Computed values

- NiGe2 (space group Cmce): r2SCAN meta-GGA superconducting critical temperature Tc at μ* = 0.10 0.76 K, superconducting critical temperature Tc at μ* = 0.16 0.11 K
- 2H-cuprous aluminate: HSE06 hybrid DFT B (HSE06) 183.3 GPa, G_HSE06 82 GPa, Young's modulus calculated with HSE06 215 GPa; vs experiment: CuAlO2 (R-3m): bulk modulus 200 GPa (high-pressure X-ray diffraction)
- beta-molybdenum digermanide, Nb_Mo, 1 in 9: r²SCAN+rVV10 electronic DOS in a window of about ±0.4 eV centered on the Fermi energy 0.249 states/eV per atom
- Zr₂PbBa₂O₇ (space group I4/mmm), at 10 GPa: DFT (PBEsol) mh* (harmonic average over directions) 0.991 m_0
- PtRu₄ (space group P6₃/mmc), (101̄0) face, 9.4 Å film: r²SCAN+rVV10+SOC calculated VBM–CBM gap 0.00 eV
- Na₂Cu₂Si₄O₁₁·2H₂O (space group P1̄): r2SCAN meta-GGA H–O nearest-neighbor distance 0.96 Å, Si–O nearest-neighbor distance 1.59 Å, Cu–O nearest-neighbor distance 1.92 Å, Na–O nearest-neighbor distance 2.31 Å
- MoOSeCl₇ (space group P1̄): r²SCAN+U+rVV10 unsigned quadrupole coupling constant (QCC) of O 1.42 MHz, highest-frequency O NQR line 0.415 MHz, electric field gradient Vzz at Se -16.3 ×10²¹ V/m², electric field gradient asymmetry η at the selenium nucleus 0.06
- huntite-type terbium iron borate, (101̄1) face, O termination above O and B, from the bulk band edges: r²SCAN+U (remark: 4f levels left out) E_vac − E_CBM 4.59 eV
- LiGaSi (space group F-43m): r2SCAN meta-GGA (remark: signs depend on the cell's orientation) linear electrooptic coefficient r41 (ionic term) 0.49 pm/V
- Zn₃HgS₄ (space group Pmn2₁): r2SCAN meta-GGA Zn–S nearest-neighbor distance 2.33 Å, Hg–S nearest-neighbor distance 2.55 Å
- Pd₃La₂As (space group Fmmm): r2SCAN meta-GGA electric field gradient Vzz at As -7.79 ×10²¹ V/m², electric field gradient asymmetry η at the arsenic nucleus 0.02, unsigned quadrupole coupling constant (QCC) of As 58.6 MHz, highest-frequency As NQR line 29.3 MHz
- Cu₂BaS₂ (space group I4/mmm), (101) face, S termination above Cu, from the bulk band edges: r2SCAN meta-GGA valence band maximum below the vacuum level 4.60 eV
- C2/c Lu2SiO5(11-1) on Fm-3m Mg2Si(111): r²SCAN+rVV10 separation work 1.19 J m-2, smallest cross-interface atomic separation 2.00 Å, dipole potential step across the interface -1.42 eV
- C₁₄H₁₆Cl₂N₄O₄ (space group C2/c): r²SCAN+rVV10 valence-band separation Ev1 − Ev2 0.00 eV
- Ba₂BO₃Br (space group P3̄m1): r2SCAN meta-GGA effective mass of conduction electrons within the a–b plane 0.48 m_0, electron m* (∥ c) 0.75 m_0
- Ba2AgAuP2 (space group P-6m2): DFT (PBEsol) ΔHf -0.86 eV per atom
- CaBe(PO4)F (space group P21/c), at 600 K: r2SCAN meta-GGA a-axis κph within one 100 nm crystallite 1.5 W/mK, single-grain lattice thermal conductivity κl (b axis, 100 nm grain) 2.4 W/mK, κL along c in a single 100 nm grain 2.7 W/mK
- Pd₆NbTa (space group P6̄m2), +1% biaxial strain in the (11-20) plane: BEEF-vdW electronic DOS in a window of about ±0.2 eV centered on the Fermi energy 0.524 states/eV per atom
- WZr₄C₄ (space group I4/m): r2SCAN meta-GGA net magnetization 0.00 Bohr magnetons per atom
- YbPtZn (space group Pnma): r2SCAN meta-GGA reflectance at 450 nm 49 %, reflectance at 550 nm 55 %, reflectance at 633 nm 61 %, reflectance at 650 nm 61 %
- double perovskite calcium magnesium tungstate, La_Ca, in the growth that favours it most: r²SCAN with HSE06 band edges (remark: further charges may be stable) formation energy in the +1 charge state with the Fermi level at the valence band maximum -3.88 eV, formation energy in the 0 charge state with the Fermi level at the valence band maximum 0.07 eV
- P-4m2 InGaAs2(112) [zincblende (110)] on P-3m1 Ba3MgNb2O9(01-11), fit 3: r²SCAN+rVV10 with HSE06 band edges valence band offset (InGaAs₂ relative to Ba₃MgNb₂O₉) 3.29 eV, conduction band offset (InGaAs₂ relative to Ba₃MgNb₂O₉) -0.410 eV
- LiNbO3-type zinc metastannate (space group R3c): HSE06 hybrid DFT calculated smallest valence-to-conduction band separation at the same k-point 3.15 eV, calculated band gap with SOC 3.14 eV; vs experiment: band gap 3.4 eV
- Ti₆Si₂B (space group P6̄2m): r2SCAN meta-GGA intrinsic resistivity at 300 K 28.0 μΩ-cm
- NpMnSrO₅ (space group P1̄): r²SCAN+U net magnetization 0.75 Bohr magnetons per atom
- PdMnRbCl₆ (space group Cm): r²SCAN+U+rVV10 net magnetization 0.00 Bohr magnetons per atom
- Mg5S4Te (space group I-4): DFT-LDA average electron effective mass 0.22 m_0
- BeSnP2 (space group I-42d), electrons: r²SCAN+SOC Seebeck coefficient S at T = 900 K and doping concentration 1e+18 cm⁻³ -620 μV/K, Seebeck coefficient S at T = 900 K and doping concentration 1e+19 cm⁻³ -428 μV/K, Seebeck coefficient S at T = 900 K and doping concentration 1e+20 cm⁻³ -242 μV/K, Seebeck coefficient S at T = 900 K and doping concentration 1e+21 cm⁻³ -118 μV/K
- K3Pm3US8 (space group R-3m): r²SCAN+rVV10 total magnetic moment without the 4f contribution 0.00 μB per formula unit
- orthorhombic perovskite magnesium metatitanate (space group Pnma): r2SCAN meta-GGA calculated smallest valence-to-conduction band separation at the same k-point 2.87 eV; vs experiment: MgTiO3 (geikielite, R-3): band gap 3.7 eV
- Ni₂ZnAsO₆ (space group P1): r²SCAN+U energy above the convex hull 43 meV/atom, density 6.08 g/cm3
- GaAg₂PtSc₄ (space group R3̄m): vdW-DF-cx (remark: doubtful: it includes the strain energy of another functional's geometry) ΔHf -0.67 eV per atom